Simulation summary

compound & space group & case & theory & remark & result & lab value \\
\hline
SiSeS & C2/m & n-type carriers & HSE06 + SOC & - & Seebeck coefficient at 900 K (doping 1e+18 per cm³) -666 μV/K; Seebeck coefficient at 900 K (doping 1e+19 per cm³) -468 μV/K; Seebeck coefficient at 900 K (doping 1e+20 per cm³) -273 μV/K; Seebeck coefficient at 900 K (doping 1e+21 per cm³) -110 μV/K & - \\
ZrNb$_{2}$O$_{7}$ & Ima2 & - & r²SCAN+rVV10 & - & net moment 0.00 μB per atom & - \\
In$_{2}$Ga$_{3}$AlAs$_{6}$ & C222 & (001) biaxial strain, ε = +3% & TM & - & calculated band gap 0.33 eV & - \\
half-Heusler HfIrSb & F-43m & at 300 K & DFT-r2SCAN & - & lattice thermal conductivity 22 W/(m K); isotopically pure lattice thermal conductivity 22 W/(m K); lattice thermal conductivity in 100 nm grains 13 W/(m K); lattice thermal diffusivity 11 mm²/s; isochoric heat capacity 1.91 MJ/(m³ K); heat capacity weighted anharmonic linewidth percent of frequency 0.27 & - \\
L12 Pt3In & Pm-3m & +3.6% uniaxial strain along [001] & PET-OMat-S (machine-learned potential) & without LO-TO splitting & top optical phonon 174 cm⁻¹ & - \\
Sc$_{4}$MgSi$_{2}$ & C2/m & - & DFT-r2SCAN & - & calculated band gap 0.00 eV & - \\
AgHg$_{2}$InS$_{4}$ & I-42m & hole transport & HSE06 + SOC & - & Seebeck coefficient at 300 K (doping 1e+18 per cm³) 518 μV/K; Seebeck coefficient at 300 K (doping 1e+19 per cm³) 328 μV/K; Seebeck coefficient at 300 K (doping 1e+20 per cm³) 172 μV/K; Seebeck coefficient at 300 K (doping 1e+21 per cm³) 62 μV/K & - \\
ZrTe$_{5}$ & Cm & - & r²SCAN + SOC & The undoped crystal's own electrons and holes change the coefficient by 10 μV/K or more up to 10¹⁸ per cm³ at 300 K, up to 10¹⁹ at 600 K and up to 10²⁰ at 900 K, and the second set's often at heavier doping and lower temperature too. Those values hang on the gap, and on giving electrons and holes the same relaxation time. r2SCAN usually makes a gap too narrow. HSE06 gives these bands a gap of 0.29 eV & undoped conductivity over relaxation time (third, 300 K) 0.0083 ×10¹⁸ per Ω m s; undoped conductivity over relaxation time (third, 600 K) 0.14 ×10¹⁸ per Ω m s; undoped conductivity over relaxation time (third, 900 K) 0.46 ×10¹⁸ per Ω m s & - \\
Mg (0001)/monolayer HfSe$_{2}$ contact & - & - & r²SCAN+rVV10 & - & unrelaxed work of separation 0.529 J/m²; spacing 2.70 Å; work function of the contact 3.93 eV; change of vacuum level on adding the sheet 0.926 eV & - \\
tetragonal CaTiO$_{3}$ & - & ε_[001] = -1.5%, uniaxial & PET-OMat-S (machine-learned potential) & - & volume 11.4 Å³ per atom & unstrained CaTiO3 (I4/mcm): volume = 11.76 Å³/atom (298 K, diffraction) \\
AgAlO$_{2}$ & P6$_{3}$/mmc & - & DFT-r2SCAN & - & elastic constant (C11) 317 GPa; elastic constant (C12) 91.1 GPa; elastic constant (C13) 67.2 GPa; elastic constant (C33) 509 GPa; elastic constant (C44) 17.4 GPa & - \\
AgZnGaSe$_{3}$ & Cm & - & r²SCAN+rVV10 shifted to the HSE06 gap & - & calculated onset above band gap 0.18 eV; onset of direct absorption at 10 per μm 2.98 eV; direct absorption at 589 nm 5.6 per μm; efficiency of an ideal solar cell 0.5 μm thick by direct absorption 26.3 % & - \\
KFeUSe$_{3}$ & Cmcm & - & r²SCAN+rVV10 & - & states at the Fermi level per eV per atom of its element (Fe 3d) 0.78; states at the Fermi level per eV per atom of its element (U 6d) 0.20; states at the Fermi level per eV per atom of its element (U 5f) 0.75; states at the Fermi level per eV per atom of its element (Se 4p) 0.054 & - \\
TiSiO$_{4}$ & F-43m & - & DFT-r2SCAN & - & bulk modulus 121 GPa & - \\
La$_{7}$Ni$_{3}$ & P6$_{3}$mc & - & DFT-r2SCAN & - & resistivity at 300 K (a) 460 μΩ cm; resistivity at 300 K (c) 280 μΩ cm & - \\
LaYAuGa & F-43m & - & DFT-r2SCAN & - & electrons per atom (filled shells, Au 5d) 9.6; band centre from the Fermi level (filled shells, Au 5d) -4.89 eV; electrons per atom (filled shells, Ga 4s) 1.3; band centre from the Fermi level (filled shells, Ga 4s) -6.01 eV; electrons per atom (filled shells, Ga 4p) 2.4; band centre from the Fermi level (filled shells, Ga 4p) -1.51 eV & - \\